HfSnS4 (I-4)
functional: PET-OMAD-S (machine-learned potential)
bulk modulus B: 12 GPa

trigonal SrGe2 (P-3m1, #164)
functional: PBEsol
bulk modulus B: 51 GPa

trigonal ordered Ga0.5Al0.5N (P3m1, #156)
functional: PBEsol
bulk modulus B: 196 GPa

cubic Li2S
functional: PET-OMAD-S (machine-learned potential)
bulk modulus B: 38 GPa
experiment: bulk modulus = 52 GPa

B20 CoSi
functional: PET-OMAD-S (machine-learned potential)
bulk modulus B: 226 GPa
experiment: bulk modulus = 207 GPa

trigonal BaGaSnH (P3m1, #156)
functional: PBEsol
bulk modulus B: 42 GPa

CsCl-type TaMo
functional: PBEsol
bulk modulus B: 249 GPa

rhombohedral CoAl3O6 (R-3, #148)
functional: r2SCAN+U
bulk modulus B: 259 GPa

EuIr3B (Fd-3m)
functional: r2SCAN
bulk modulus B: 150 GPa

xenotime-type ScPO4
functional: PET-OMAD-S (machine-learned potential)
bulk modulus B: 158 GPa

CsNbBr6 (F-43m)
functional: r2SCAN+rVV10
bulk modulus B: 11 GPa

rhombohedral ordered Sc0.5Al0.5N (R-3m, #166), -0.8% biaxial strain parallel to (0001)
functional: PBEsol
bulk modulus B: 246 GPa